Simulation summary

formula & symmetry & functional & volume [Å³ per atom] & experimental value \\
\hline
NiGa2Se4 & P-3m1 & r2SCAN+rVV10 & 22.5 & - \\
tetragonal SrHfO3 & I4/mcm & MACE-MPA-0 (machine-learned potential) & 13.9 & - \\
MnSnSb2 & I-42d & r2SCAN+rVV10 & 32.5 & - \\
CeRh3 & Pm-3m & rev-vdW-DF2 & 16.4 & volume = 16.28 Å³/atom (diffraction) \\